Simulation summary

formula & symmetry & case & functional & result & observed \\
\hline
TaOsAl intermetallic & P4/nmm & - & r²SCAN & total magnetic moment per atom 0.00 μB/atom & - \\
calcium indium phosphide Ca3InP3 & Pnma & - & DD-r²SCANH with spin-orbit coupling & offset of the lowest direct gap above the band gap computed with DD-r²SCANH 0.00 eV & - \\
ZnGa2SiN4 & Pmn21 & - & evGW0 from r²SCAN & E_g^dir (evGW₀) 4.72 eV & - \\
LaIrH3 & Cmcm & no spin & r²SCAN & ρ 9.45 g/cm³; E_coh per atom 4.27 eV per atom; DOS at the Fermi level 0.083 per eV per atom & - \\
K3RhGe & P4/nmm & - & r²SCAN & E_form -0.27 eV per atom & - \\
copper cobalt osmium oxide CuCo3Os4O12 & Im-3 & - & r²SCAN & atomic volume 10.3 A^3/atom & - \\
Sr3Fe2AlO8 & Pmmm & - & r²SCAN & total magnetic moment per atom 0.00 μB/atom & - \\
strontium copper silicide SrCuSi & P-6m2 & - & r²SCAN & lowest intraband plasma frequency over all polarization directions 1.69 eV; ω_p (maximum over directions) 5.89 eV; rms Fermi velocity 6.42 10⁵ m/s; ρ_0λ 14.7 10⁻¹⁶ Ω m²; best-axis ρλ product 10.7 10⁻¹⁶ Ω m²; ρλ along the worst axis 62.8 10⁻¹⁶ Ω m² & - \\
cubic Laves phase SrRh2 & - & - & WC & calculated bandgap energy 0.00 eV & band gap = 0 eV (a metal, no gap) \\
lead manganese oxide PbMn2O4 & Ama2 & - & a learned potential, on a structure that the potential relaxed and DFT didn't & volume after relaxation with a machine-learning interatomic potential instead of DFT 12.27 A^3/atom; E_f (MLIP energy and geometry, not DFT-relaxed) -1.727 eV per atom; machine-learned force field energy above the hull of competing phases (MLFF-optimised geometry, not optimised by DFT) 59 meV/atom & - \\
potassium manganese oxide K2MnO3 & Cmcm & - & r²SCAN+rVV10 & ρ 3.10 g/cm³; E_coh per atom 4.20 eV per atom & K2MnO3 (phase not stated): density = 3.071 g/cm³ (298 K) \\
TbPd2CuIn2 intermetallic & P-3m1 & - & GGA-PBE & ρ 9.70 g/cm³; DOS at the Fermi level 0.25 per eV per atom & - \\